{"compound": "Mo5Ga", "space_group": "P-3m1", "method": "r2SCAN", "volume per atom [A^3/atom]": 15}
{"compound": "BeHgGeTe₄", "space_group": "I-4", "method": "WC", "volume per atom [A^3/atom]": 29}
{"compound": "TaRuSb", "space_group": "F-43m", "method": "r2SCAN", "maximum thickness-shear electromechanical coupling coefficient k² [%]": 6.0, "maximum effective transverse piezoelectric coefficient e31,f [C m⁻²]": 1.38, "(e31,f²/ε)_max [GPa]": 7.1}
{"compound": "Ba₂Ag₃Se₂S₂", "space_group": "I4/mmm", "method": "r2SCAN+rVV10", "elastic constant C11 [GPa]": 116, "elastic constant C12 [GPa]": 22.7, "elastic constant C13 [GPa]": 36.8, "elastic constant C33 [GPa]": 54.3, "elastic constant C44 [GPa]": 22.1, "elastic constant C66 [GPa]": 9.7}
{"compound": "Co₁₃Ir₄B₂", "space_group": "Cmmm", "method": "r2SCAN", "ρ_calc [g/cm³]": 12.00, "E_coh per atom [eV per atom]": 5.35, "electronic DOS g(EF) [per eV per atom]": 0.73}
{"compound": "Sr5OS4", "space_group": "I4", "method": "r2SCAN+rVV10", "average volume of strontium atoms by Bader partitioning [Å^3]": 18.8, "average volume of oxygen atoms by Bader partitioning [Å^3]": 22.0, "average volume of sulfur atoms by Bader partitioning [Å^3]": 34.4}
{"compound": "SrYAuSe3", "space_group": "Cmcm", "method": "r2SCAN+rVV10", "pressure coefficient of the band gap dE_g/dP [meV/GPa]": 9.5, "computed V(dE_g/dV) [eV]": -0.52, "computed change in the smallest direct energy gap per unit volumetric strain [eV]": -0.52, "bulk modulus [GPa]": 55.0}
{"compound": "Rb₃Cr(O₂)₄", "space_group": "I-42m", "method": "r2SCAN", "bulk modulus [GPa]": 36}
{"compound": "K₂NaGaP₂", "space_group": "Ibam", "method": "r2SCAN + SOC", "900 K conductivity-to-relaxation-time ratio (undoped) [×10¹⁸ per Ω m s]": 0.00018}
{"compound": "Rb₂B₁₀O₁₄(OH)₄·H₂O", "space_group": "P-1", "method": "r2SCAN", "energy spacing of the two uppermost valence bands [eV]": 0.00}
{"compound": "Ti₃Ni₄As₄", "space_group": "Pm", "method": "r2SCAN", "modulus of rigidity [GPa]": 75, "elastic modulus (E) [GPa]": 193}
{"compound": "V₂O₅", "space_group": "P1", "lab value": "V2O5 (Pmmn): smallest direct gap = 2.3 eV (powder, diffuse reflectance); V2O5 (orthorhombic layered (Pmmn)): optical gap = 2.3 eV (single crystal, 300 K, transmission EELS)", "method": "HSE06", "computed smallest direct band-gap energy Eg,dir [eV]": 3.96, "computed band gap with SOC [eV]": 3.78}